r2SCAN+rVV10 gives a fcc Cu(111)/rhombohedral LiTaO3(11-20) junction a minimum distance across the interface d_min of 1.95 angstrom and a potential step due to the interface dipole of 0.788 eV.
hybrid DFT (HSE06) predicts that Tb16B4Br23 in C2/m (remark: 4f levels left out) has a computed band gap in one spin channel of 0.31 eV.
DFT (r2SCAN) gives Y2NiRhAl4 in Amm2 a mean Bader atomic volume of yttrium of 16.0 Å^3, a mean Bader atomic volume of nickel of 26.9 Å^3, a mean Bader atomic volume of rhodium of 33.1 Å^3 and a mean Bader atomic volume of aluminum of 13.6 Å^3.
DFT (r2SCAN) gives the (10-11) surface of Mn6Fe7 in R-3m a specific surface energy of 2.15 J m-2.
hybrid DFT (HSE06) gives FeNpTiO6 in P42nm a maximum magnitude of the atomic-sphere moment μ(Fe) of 4.10 μB, a maximum magnitude of the atomic-sphere moment μ(Np) of 1.73 μB and a maximum magnitude of the atomic-sphere moment μ(O) of 0.12 μB.
r2SCAN shifted to the HSE06 gap predicts that LiAgS in Fddd has a refractive index n_a at 589 nm of 2.53, a refractive index for 589 nm light polarised parallel to the b-axis of 2.53 and a refractive index along the c axis at 589 nm of 2.44.
DFT (r2SCAN) gives Ru6Ga5Sb in Immm a bare Drude plasma energy of 6.19 eV, a minimum unscreened ħω_p over polarizations of 5.94 eV, a lowest volume plasmon energy E_p of 1.67 eV, a width of the transparency window above the plasmon of 0.00 eV, a total solar absorptance of an opaque surface of 41 % and a visible light transmittance of a 10 nm film of 33 %.
hybrid DFT (HSE06) predicts that interstitial O in Dy2O3 in P-3m1 (remark: 4f levels left out) has a charge-state transition level (0/2-) referenced to the VBM of 2.63 eV and a charge-state transition level (0/2-) under the CBM of 3.12 eV.
r2SCAN+U gives Cs2CoTeO6 in P-3m1 (remark: the magnetic order is undecided) a magnetic moment of 0.10 μ_B/atom.
r2SCAN+rVV10 predicts that sodium niobate in Pmc21 has a cell volume per atom of 11.7 A^3/atom. In the lab, it shows a volume of 12.28 Å³/atom (diffraction).
DFT (r2SCAN) predicts that MgZn11Al in C2/m has a Zn 3d PDOS per atom integrated over occupied states of 10, a Zn 3d-band center vs. E_F (occupied states) of -7.98 eV, an Al 3p PDOS per atom integrated over occupied states of 3.6 and an Al 3p-band center vs. E_F (occupied states) of -4.37 eV.
hybrid DFT (HSE06) predicts that interstitial H in tetragonal scheelite BiVO4 in I41/a has a charge-state transition level (+/0) referenced to the VBM of 2.09 eV and a charge-state transition level (+/0) under the CBM of 1.20 eV.
DFT (r2SCAN) gives Tb2InGe2 in P4/mbm an average partial charge on terbium by Bader partitioning of 1.45 e, an average partial charge on indium by Bader partitioning of -0.35 e and an average partial charge on germanium by Bader partitioning of -1.28 e.
r2SCAN+rVV10 predicts that ordered BaTe0.5Se1.5 in Immm has a K_0 of 40 GPa.
r2SCAN+rVV10 gives Y2Ag3ScTe6 in C2/m an electric field gradient V_zz at Y of -1.30 ×10²¹ V/m², an Y-site field-gradient asymmetry parameter of 0.06, an electric field gradient V_zz at Sc of 0.91 ×10²¹ V/m², a Sc-site field-gradient asymmetry parameter of 0.07, a Sc quadrupolar coupling magnitude of 4.82 MHz and a highest NQR transition frequency for Sc of 1.03 MHz.
DFT (r2SCAN) predicts that HfCoGe in Pnma has an electric field gradient V_zz at Hf of -9.80 ×10²¹ V/m², a Hf-site field-gradient asymmetry parameter of 0.40, a Hf quadrupolar coupling magnitude of 798 MHz, a highest NQR transition frequency for Hf of 168 MHz, an electric field gradient V_zz at Co of -3.82 ×10²¹ V/m² and a Co-site field-gradient asymmetry parameter of 0.97.
PBEsol+DMFT gives VSn4S10 in P-3m1 a maximum dynamically screened moment of a d shell in the paramagnetic state of 1.100 μB, a largest instantaneous d-shell moment m_inst of 1.958 μB and a quasiparticle mass renormalisation of 2.020.
r2SCAN+rVV10 predicts that BaV2O2F8 in P-1 has a F 2p PDOS per atom integrated over occupied states of 5.6 and a mean energy of the filled fluorine 2p states measured from the valence band edge of -2.02 eV.
r2SCAN+rVV10 gives amorphous 53.8Ga2O3–46.2SiO2 (mol%) (remark: a learned potential made the glass) a Cahill-Pohl minimum thermal conductivity at room temperature of 0.97 W/(m·K), a Cahill–Pohl κ_min in the high-temperature limit of 1.1 W/(m·K), a longitudinal acoustic (LA) sound velocity v_LA of 5.10 km/s and a transverse sound velocity of 2.81 km/s.
AMSET without the carriers' screening of phonons (r2SCAN's bands fitted to HSE06's, with spin-orbit coupling) gives YAgTe2 in P-421m (temperature: 600, bands: hse06, carriers: holes, doping: 19) a p-type Seebeck coefficient S (10¹⁹ cm⁻³, 600 K, AMSET) of 343 μV/K, a (S²σ)_max for hole doping (AMSET, T = 600 K) of 13.0 μW/(cm K²), a maximum p-type power factor along the best axis at 600 K from AMSET of 13.2 μW/(cm K²), a ratio of the maximum p-type power factor along the best axis to the worst-axis power factor at the same carrier concentration (AMSET, 600 K) of 1.0 and a ZT_max (p-type, T = 600 K, κ_ph assumed) of 0.47.
hybrid DFT (HSE06) predicts that sodium orthotitanate in P-1 has a computed band-gap energy of 4.95 eV.
r2SCAN+rVV10 gives SrLaAgTe3 in Pnma a mean energy of the filled tellurium 5s states measured from the valence band edge of -10.45 eV, a Te 5p PDOS per atom integrated over occupied states of 4.9 and a mean energy of the filled tellurium 5p states measured from the valence band edge of -1.93 eV.
DFT (r2SCAN) predicts that GdMoO4F in P21/c has a vibrational free energy at 50 K of 65 meV per atom, a vibrational free energy at 100 K of 63 meV per atom, a vibrational free energy at 200 K of 51 meV per atom, a vibrational free energy at 298 K of 32 meV per atom, a vibrational free energy at 600 K of -64 meV per atom and a vibrational free energy at 1000 K of -247 meV per atom.
DFT (r2SCAN) predicts that LaPtGe3 in P2/m has a bare Drude plasma energy of 3.68 eV, a minimum unscreened ħω_p over polarizations of 2.18 eV, a lowest volume plasmon energy E_p of 14.15 eV, a total solar absorptance of an opaque surface of 46 %, a visible light transmittance of a 10 nm film of 25 % and a width of the hyperbolic frequency range of 0.00 eV.